First-principles data

Formula; Symmetry; System; Method; Remark; Result; observed
MoWTaZr; Pm, #6; -; PBEsol; -; "Poisson's ratio ν_H in the Hill approximation 0.367; longitudinal wave speed c_L in a polycrystal 4.595 km/s; transverse sound velocity v_t of the polycrystalline aggregate 2.107 km/s; θ_D from elastic constants 273.9 K"; -
InYb2Ge2; P4/mbm, #127; Ag replacing In (Ag_In), site fraction 1/6; r2SCAN; doubtful: two programs disagree under PBEsol; near-Fermi-level density of states (DOS, window half-width ≈ 0.4 eV) 4.618 states/eV per atom; -
In3BN2P2; P-4m2; -; HSE06; -; near-Fermi-level density of states (DOS, window half-width ≈ 0.2 eV) 0.058 states/eV per atom; -
zinc-blende ZnSe; F-43m, #216; -3% uniaxial strain parallel to [001]; SOGGA; without LO-TO splitting; maximum zone-center phonon frequency (no LO-TO splitting) 215 cm⁻¹; unstrained ZnSe (zinc blende, F-43m): highest zone-centre phonon 205 cm⁻¹ (powder, 300 K, Raman scattering)
AlRuCrTi; F-43m, #216; -; r2SCAN; -; "energy above the ground-state hull 0.0 meV/atom; E_coh 5.12 eV/atom; density 6.67 g/cm3"; -
2H-SiC; P63mc; C vacancy; r²SCAN with HSE06 band edges; -; "ZPL energy for hole capture by the +1 charge state 1.66 eV; relaxation energy for hole capture in charge state +1 0.48 eV; mean phonon energy of the q → q + 1 hole-capture transition with q = +1 67 meV; lower bound on the HR factor for hole capture at charge +1 7.1; ΔE_b (classical, nonradiative hole capture, q = +1) 0.73 eV; vertical emission energy for radiative hole capture by the +1 state 1.18 eV"; -
Pt3W; I4/mmm, #139; pressure: 5 GPa; MACE-MPA-0 (machine-learned potential); -; lowest zone-centre optic mode frequency (negative when imaginary) 100.5 cm⁻¹; -
Al2GeTe4; I-4, #82; n-type carriers; r²SCAN+SOC; The undoped crystal's own electrons and holes change the coefficient by 10 μV/K or more up to 10¹⁸ per cm³ at 600 K and up to 10¹⁹ at 900 K, and the second set's often at heavier doping and lower temperature too. Those values hang on the gap, and on giving electrons and holes the same relaxation time. r2SCAN usually makes a gap too narrow. HSE06 gives these bands a gap of 0.88 eV; "Seebeck coefficient S at T = 300 K and doping concentration 1e+18 cm⁻³ -487 μV/K; Seebeck coefficient S at T = 300 K and doping concentration 1e+19 cm⁻³ -291 μV/K; Seebeck coefficient S at T = 300 K and doping concentration 1e+20 cm⁻³ -121 μV/K; Seebeck coefficient S at T = 300 K and doping concentration 1e+21 cm⁻³ -42 μV/K"; -